Computed values

antiperovskite InSc3N, -1.2% (111) biaxial strain
functional: r2SCAN-L
atomic volume: 17 Å³ per atom
measured: unstrained InSc3N (Pm-3m): volume 17.60 Å³/atom (diffraction)

wurtzite AlN, point defect C_{N}
functional: HSE06 hybrid DFT
remark: shallow levels aren't counted
most negative stable charge state: -1 e

trigonal ordered Sc4.5In1.5N (P-3m1)
functional: r2SCAN meta-GGA
max. phonon frequency: 452 cm^-1
mean vibrational frequency: 210 cm^-1
Debye temperature from the mean phonon frequency: 403 K
largest phonon band gap: 92 cm^-1
zero-point energy correction: 39.1 meV per atom
c_v at 298 K: 0.407 J/g·K

Al2BiSb (I-42d), holes
functional: HSE06+SOC
maximum PF/τ at 300 K: 4.7 ×10¹⁰ W/(m K² s)
maximum PF/τ at 600 K: 13 ×10¹⁰ W/(m K² s)
maximum PF/τ at 900 K: 25 ×10¹⁰ W/(m K² s)

NaO(0001) [P-62m]/InS(101) [Pnnm] heterojunction
functional: r2SCAN+rVV10 with HSE06 band edges
valence band offset ΔE_v (positive if lower in InS): -0.39 eV
conduction band offset ΔE_c (positive if lower in InS): 1.70 eV

orthorhombic Sn2BiTe4 (Fdd2), Sn-119 Mossbauer data
functional: r2SCAN+rVV10
Sn Mössbauer shift δ (w.r.t. CaSnO3 or SnO2): 3.15 mm/s
quadrupolar splitting for Sn: -0.13 mm/s
V_zz at the Sn nucleus: 1.43 ×10²¹ V/m²
η of the EFG at Sn: 0.77

tetragonal Bi4Ba2Sb (I4/mmm)
functional: r2SCAN+rVV10
atomic volume: 36 Å³ per atom

Ba3Zn2As4 (C2/m), electrons
functional: HSE06+SOC
Seebeck coefficient α for a doping density of 1e+18/cm³ at 300 K: -5 uV/K
Seebeck coefficient α for a doping density of 1e+19/cm³ at 300 K: -17 uV/K
Seebeck coefficient α for a doping density of 1e+20/cm³ at 300 K: -73 uV/K

tetragonal Pd2EuKF8 (I422)
functional: r2SCAN meta-GGA
on-site magnetic moment m_Eu: 6.10 μB
on-site magnetic moment m_Pd: -0.06 μB

SrAg5(0001) [P6/mmm]/InGaP2(100) [P-4m2] [zincblende (110)] interface
functional: r2SCAN+rVV10 with HSE06 band edges
remark: this method failed a lab check: a barrier's change between two metals on one substrate
n-SBH: 0.95 eV
p-SBH: 0.83 eV

tetragonal NbZr2CrN4 (I-4m2), opposite spins on successive (001) layers
functional: HSE06 hybrid DFT
theoretical band gap E_g: 0.0 eV

GaN channel with an amorphous Al0.5Si0.5O0.39N0.91 dielectric
functional: r2SCAN with hybrid band edges
remark: a learned potential made the glass; this method failed a lab check: barrier for electrons
conduction band offset ΔE_c (positive if lower in GaN): 2.246 eV

h-BN (P6_3/mmc), under +3% shear between [0001] and [1-100]
functional: DD-PBE0
theoretical minimum direct band gap: 6.757 eV
measured: BN (hexagonal (h-BN), P63/mmc): smallest direct gap 6.45 eV (film, doped, 300 K, photocurrent excitation spectroscopy)

orthorhombic FeMnY (Imma)
functional: r2SCAN meta-GGA
theoretical band gap E_g: 0.0 eV

KNaRu2O6 (C2/c), (001) surface, 3.4 Å film
functional: HSE06 hybrid DFT
remark: not the ground state; doubtful: a missing or small moment may come from starting with too little spin, or none
theoretical minimum direct band gap: 0.958 eV
largest single-site spin moment (m_max): 0.000 μB

orthorhombic BiCd2O6As (Cmc2_1), negative charge carriers (e⁻)
functional: r2SCAN+SOC
Seebeck coefficient α for a doping density of 1e+18/cm³ at 600 K: -664 uV/K
Seebeck coefficient α for a doping density of 1e+19/cm³ at 600 K: -465 uV/K
Seebeck coefficient α for a doping density of 1e+20/cm³ at 600 K: -268 uV/K
Seebeck coefficient α for a doping density of 1e+21/cm³ at 600 K: -78 uV/K